Computed values

Formula; Symmetry; Theory; Bulk elastic modulus [GPa]; experiment
AlF3; P4/mbm; r2SCAN meta-GGA; 120; AlF3 (R-3c): bulk modulus 53.06 GPa (powder, 295 K, diamond-anvil X-ray diffraction)
MgZrPd; P6̄2m, hexagonal; r2SCAN meta-GGA; 109; -
olivine NaYGeO₄; -; r2SCAN meta-GGA; 96; -
LaZrN2; R-3m; r2SCAN meta-GGA; 189; -
PbFCl-type zirconium oxysulfide; -; DFT (PBEsol); 183; -
Pd8Ge; I4/mmm; r2SCAN meta-GGA; 183; -
LuMn₂Ge₂; I4/mmm, tetragonal; r2SCAN meta-GGA; 82; -
SrMnSbF; P4/nmm, tetragonal; r2SCAN meta-GGA; 50; -
HgInAsSe; R3m, rhombohedral; PET-OMAD-S (machine-learned potential); 51; -
LGSe; P4̄m2, tetragonal; DFT (PBEsol); 42; -
KHo(CO3)2; C2/c; r2SCAN meta-GGA; 66; -
YAuZnIn; F4̄3m, cubic; r2SCAN meta-GGA; 88; -
Nb4Co5Sb5; I-4; r2SCAN meta-GGA; 152; -
TiVB2; Amm2; r2SCAN meta-GGA; 247; -
La₄N₂Te₂Se; C2/m, monoclinic; r2SCAN+rVV10; 53; -
Ca₆Mg₅Ga; Immm, orthorhombic; r2SCAN meta-GGA; 28; -